compound, symmetry, theory, result, experiment
EuO, Fm-3m, r2SCAN+U, Curie temperature 146 K; mean field temperature 177 K; Curie Weiss temperature 177 K, "Curie temperature = 70 K (stoichiometric), Curie-Weiss temperature = 76 K"
InCdNa2O4, "P2/m, no. 10", r²SCAN, Curie temperature 217 K; mean field temperature 322 K; Curie Weiss temperature 322 K; magnon bandwidth 919 meV, -
Mn3V5, "P4/mmm, no. 123", r²SCAN, Curie temperature 1410 K; mean field temperature 2610 K; Curie Weiss temperature -6130 K; magnon bandwidth 927 meV, -
ScTi5In2, Amm2, r²SCAN, Curie temperature 358 K; mean field temperature 572 K, -
IrNi3, "I4/mmm, no. 139", r²SCAN, Curie temperature 761 K; mean field temperature 945 K; Curie Weiss temperature 920 K; magnon bandwidth 1180 meV, -
VCrGdO6, "Cc, no. 9", r2SCAN+U, Curie temperature 35 K; mean field temperature 51 K; Curie Weiss temperature 13 K; magnon bandwidth 26 meV; spin wave stiffness 13 meV Å²; exchange stiffness 0.46 pJ/m, -
Ti6CrRu5, Immm, r²SCAN, Curie temperature 298 K; mean field temperature 369 K; Curie Weiss temperature 369 K; magnon bandwidth 200 meV, -
RuScBiO6, "P-31c, no. 163", r²SCAN, Curie temperature 190 K; mean field temperature 221 K; Curie Weiss temperature 221 K; magnon bandwidth 76 meV, -
MnAl2AsO8, Cmmm, r²SCAN, Curie temperature 90 K; mean field temperature 132 K; Curie Weiss temperature 132 K; magnon bandwidth 43 meV, -
MnRbF4, "P2_1/c, no. 14", r2SCAN+U, Curie temperature 38 K; mean field temperature 89 K; Curie Weiss temperature 89 K; magnon bandwidth 22 meV, "Curie-Weiss temperature = -14 K (powder, magnetic susceptibility)"
Sr2RhHfO6, C2/m, r²SCAN, Curie temperature 245 K; mean field temperature 317 K; Curie Weiss temperature 317 K; magnon bandwidth 227 meV, -
CrZnF5, "P2_1/c, no. 14", r2SCAN+U, Curie temperature 3.1 K; mean field temperature 4.0 K; Curie Weiss temperature 4.0 K; magnon bandwidth 1.1 meV; spin wave stiffness 2.8 meV Å²; exchange stiffness 0.04 pJ/m, -
Cr3GaMn2O8, "R-3m, no. 166", r2SCAN+U, Curie temperature 25 K; mean field temperature 50 K; Curie Weiss temperature -136 K, -
MnCu2Br6, "C2/c, no. 15", r2SCAN+U+rVV10, Curie temperature 71 K; mean field temperature 163 K; Curie Weiss temperature -113 K, -
K2TaBr6, P21/c, r2SCAN+rVV10, Curie temperature 20 K; mean field temperature 25 K; Curie Weiss temperature 25 K; magnon bandwidth 22 meV; spin wave stiffness 115 meV Å²; exchange stiffness 0.16 pJ/m, -
Mn2O3F, Imma, r2SCAN+U, Curie temperature 98 K; mean field temperature 133 K; Curie Weiss temperature 133 K; magnon bandwidth 31 meV; spin wave stiffness 37 meV Å²; exchange stiffness 1.8 pJ/m, -
Y7P3, "P6_3mc, no. 186", r²SCAN, Curie temperature 39 K; mean field temperature 83 K; Curie Weiss temperature 83 K; magnon bandwidth 167 meV, -
PtNi6V, "P-6m2, no. 187", r²SCAN, Curie temperature 232 K; mean field temperature 297 K; Curie Weiss temperature 297 K, -
GaCa6Sb2, "P-62m, no. 189", r²SCAN, Curie temperature 69 K; mean field temperature 82 K; Curie Weiss temperature 68 K, -
Hg2Y, "P6/mmm, no. 191", r²SCAN, Curie temperature 76 K; mean field temperature 104 K; Curie Weiss temperature 104 K; magnon bandwidth 392 meV, -
Ru2CuO6, "P4_2/mnm, no. 136", r²SCAN, Curie temperature 270 K; mean field temperature 459 K; Curie Weiss temperature -470 K, -
MgCr2HfS6, R3, r²SCAN, Curie temperature 70 K; mean field temperature 97 K; Curie Weiss temperature 96 K; magnon bandwidth 33 meV; spin wave stiffness 59 meV Å²; exchange stiffness 0.76 pJ/m, -
RhCrV2, "P4/mmm, no. 123", r²SCAN, Curie temperature 1590 K; mean field temperature 2320 K; Curie Weiss temperature -3400 K; magnon bandwidth 840 meV, -
CrCoLi4O6, "C2, no. 5", r2SCAN+U, Curie temperature 30 K; mean field temperature 53 K; Curie Weiss temperature 48 K; magnon bandwidth 35 meV; spin wave stiffness 21 meV Å²; exchange stiffness 0.26 pJ/m, -